Simulation summary

L10 FeNi (P4/mmm, No. 123), biaxial ε∥ = +1.5%, (110) plane by LAK => cell volume per atom 12.0 Å³/atom; vs experiment: unstrained FeNi (P4/mmm): volume 11.49 Å³/atom (diffraction)
Mg3SbN (Pm-3m, No. 221), temperature: 300 K by r²SCAN => cubic anharmonicity of the forces at classical thermal amplitudes as a percentage of the harmonic term 14, percent of heat-carrying phonon scattering due to four-phonon processes 10, percent of lattice heat conduction due to interband phonon tunneling 3
WOBr4 (I4/m, No. 87) by HSE06 => calculated bandgap energy 1.72 eV
AuAsS (Pca2_1, No. 29) by r2SCAN+rVV10 => energy above the hull (EAH) 5 meV/atom, energy of cohesion 3.42 eV per atom, crystallographic density Dx 7.70 g/cc, SOC-corrected formation energy -0.111 eV per atom
AuCaBaAs (F-43m, No. 216) by r²SCAN => cell volume per atom 27.9 Å³/atom
Np2NaCsCl8 (C2/m, No. 12) by r2SCAN+rVV10 => Np–Cl nearest-neighbor distance 2.70 Å, Na–Cl nearest-neighbor distance 2.73 Å, Cs–Cl nearest-neighbor distance 3.45 Å
NbSiSb (P4/nmm), neutral Nb vacancy, Nb-rich by r²SCAN => unrelaxed defect formation energy 3.22 eV, total moment difference (final − initial) 0.0 μ_B
LiNbO3-type ZnGeO3 (R3c, No. 161) by r²SCAN => EFG tensor eigenvalue Vzz for Zn 6.91 ×10²¹ V/m², η of the EFG at Zn 0.00, absolute value of eQV_zz/h at the zinc nucleus 20.4 MHz, Zn NQR frequency ν_NQR (highest line) 6.11 MHz, EFG tensor eigenvalue Vzz for Ge 0.56 ×10²¹ V/m², η of the EFG at Ge 0.00
Na2USnCl8 (P2/m) by r2SCAN+U => Bader partial charge averaged over Na sites 0.89 e, Bader partial charge averaged over U sites 2.45 e, Bader partial charge averaged over Sn sites 1.38 e, Bader partial charge averaged over Cl sites -0.70 e
C16H17NO4SZn (P2_1, No. 4) by r2SCAN+rVV10 => elastic stiffness constant C11 27.0 GPa, elastic stiffness constant C12 9.6 GPa, elastic stiffness constant C13 6.3 GPa, elastic stiffness constant C22 22.9 GPa, elastic stiffness constant C23 7.7 GPa, elastic stiffness constant C33 17.5 GPa
La4As2Br3 (P-3m1, No. 164) by optB86b-vdW => sliding energy barrier 1.34 meV/Å², energy barrier for interlayer sliding at the more resistant gap if two exist 1.34 meV/Å²
Dion–Jacobson Nb3Ba2CsO10, conduction-band electrons by HSE06 with spin–orbit coupling => S (900 K, doping 1e+18 cm⁻³) -525 uV/K, S (900 K, doping 1e+19 cm⁻³) -326 uV/K, S (900 K, doping 1e+20 cm⁻³) -132 uV/K
ordered Mg0.25Cd0.75Se (P-43m, No. 215) by TASK => calculated direct–fundamental bandgap difference (TASK) 0.00 eV
SnTi4C2P (P-6m2, No. 187) by r²SCAN => E_form -0.98 eV per atom
CdPb2S3 (Cmcm, No. 63) by PBEsol (remark: without LO-TO splitting) => highest phonon wavenumber at q = 0 (without LO–TO splitting) 256 1/cm
NbTi3N5 (Cmcm, No. 63) by PBEsol => net magnetization 0.00 μ_B/atom